Computed values

rhombohedral Sr2OS (#166) / DFT-r2SCAN / mean atomic volume: 22.0 Å3/atom
monoclinic Ta2VN3 (#8) / DFT-r2SCAN / mean atomic volume: 10.1 Å3/atom
tetragonal CuCdRhF6 (#102) / DFT-r2SCAN / mean atomic volume: 13.2 Å3/atom
trigonal CsRbZn2Sb2 (#164) / DFT-r2SCAN / mean atomic volume: 35.1 Å3/atom
Ta3NbO10 (Cm) / TM / mean atomic volume: 13.9 Å3/atom
Bi2Cu5B4O14 (P-1) / DFT-r2SCAN / mean atomic volume: 11.9 Å3/atom
orthorhombic Bi2CoPtO8 (#65) / r2SCAN+U / mean atomic volume: 12.2 Å3/atom
calcium ferrite-type CaAl2O4 (Pnma) / r2SCAN+D3(BJ) / mean atomic volume: 9.3 Å3/atom; vs measured: CaAl2O4 (P21/c): volume 12.76 Å³/atom (diffraction)
monoclinic Sn2Si4GeC (#6) / DFT-r2SCAN / mean atomic volume: 20.9 Å3/atom
In6O (R-3m) / MACE-MPA-0 (machine-learned potential) / mean atomic volume: 32.7 Å3/atom
triclinic AuInTe2 (#1) / rVV10 / mean atomic volume: 31.7 Å3/atom
monoclinic Hf29RuN40 (#12) / DFT-r2SCAN / mean atomic volume: 13.0 Å3/atom